Crystal; Space group; System; Method; Atomic volume [Å³ per atom]; lab value
Ge2LiPdTh; I-4m2; -; DFT-r2SCAN; 18.6; -
CuNbO3; C2/m; +2.4% biaxial strain in the (001) plane; DFT-PBEsol; 14.4; unstrained CuNbO3 (C2/m): volume = 13.54 Å³/atom (diffraction)
AgSbSr2; R-3m; -; DFT-PBEsol; 29.9; -
Ba3F2In2O5; I4/mmm; -; DFT-r2SCAN; 16.7; -
CScSeY; P63mc; -; DFT-PBEsol; 17.7; -
Cd5LaSr4; P4/mmm; -; MACE-MPA-0 (machine-learned potential); 33.1; -
O2Ti3VZr2; Imm2; -; r2SCAN+D3(BJ)+SOC; 14.1; -
GdRu2U; P4/mmm; -; DFT-r2SCAN; 19.8; -
Ba2Bi2SY2; I4/mmm; -; r2SCAN+rVV10; 34.4; -
ordered NiIn0.5Al0.5; P4/mmm; -; DFT-r2SCAN; 13.4; -
KY(BH4)4 (potassium yttrium borohydride); Cmcm; -; DFT-r2SCAN; 11.4; -
Ca3HfO7Ti; I4mm; at 8 GPa; DFT-PBEsol; 12.3; -